At the PET-OMat-S (machine-learned potential) level, GaB4P5 (R3m) shows a mean atomic volume of 13 A^3/atom. At the DFT (r2SCAN) level, Y3Ag2Si4 (C2/m) shows an yttrium 4d density of states at the Fermi energy per eV per yttrium atom of 0.70, a silver 4d density of states at the Fermi energy per eV per silver atom of 0.047 and a silicon 3p density of states at the Fermi energy per eV per silicon atom of 0.13. According to DFT (r2SCAN), a Pd8Y(301) slab (I4/mmm) (remark: on (301), with the saddle 0.70 eV below the gas) has a kinetic barrier to dissociative adsorption of H2S gas with the r2SCAN meta-GGA of 0.00 eV. At the DFT (r2SCAN) level, InCa3P3 (Pnma) shows a ρ of 3.23 g cm⁻³, an energy above the convex hull of competing phases of -15 meV atom⁻¹ and an energy of cohesion of 3.86 eV atom⁻¹. Experiment gives it a density of 3.25 g/cm³ (orthorhombic, X-ray density). At the DFT (PBEsol) level, In7P4As3 (R3m) (R3m-ordered, unlike-pair fraction 14%) shows a formation enthalpy of -0.2 eV atom⁻¹. According to DFT (r2SCAN), Sr3LaAl8 (R3m) has a K0 of 56 GPa. According to r²SCAN with HSE06 band edges, a V(O) center in GaCuOS (P21/c) (at the chemical potential limit most favorable to the defect) has a formation energy at the VBM for charge state 0 of 2.00 eV, a formation energy at the VBM for charge state -1 of 3.22 eV and a formation energy at the VBM for charge state -2 of 4.80 eV. According to DFT (PBEsol), Pb3Si2 (R-3m) has a formation enthalpy of 0.4 eV atom⁻¹. According to r²SCAN+rVV10, Bi3GaK6 (P21/m) has an electron occupation of the 3p subshell per potassium atom of 6.0, a normalized first moment of the occupied K 3p projected density of states about the VBM of -15.15 eV, an electron occupation of the 4s subshell per gallium atom of 1.2, a normalized first moment of the occupied Ga 4s projected density of states about the VBM of -6.08 eV, an electron occupation of the 4p subshell per gallium atom of 2.1 and an electron occupation of the 6s subshell per bismuth atom of 1.7. At the r²SCAN+rVV10 level, LaYbS3 (Cmcm) shows a mean atomic volume of 24 A^3/atom. Experiment gives it a volume of 23.58 Å³/atom (diffraction). According to r²SCAN+rVV10 and r²SCAN, Zn2MgTe3 (Cc) has a C11 of 77.9 GPa, a C12 of 34.7 GPa, a C13 of 28.7 GPa, a C22 of 78.4 GPa, a C23 of 29.5 GPa and a C33 of 82.3 GPa. According to DFT (r2SCAN), PtY (Cmcm) has a lowest ω_opt(Γ) (< 0 if imaginary) of 75.98 cm-1, a λep of 0.335 and an electron mean free path (EMFP) at 300 K of 7.929 nm.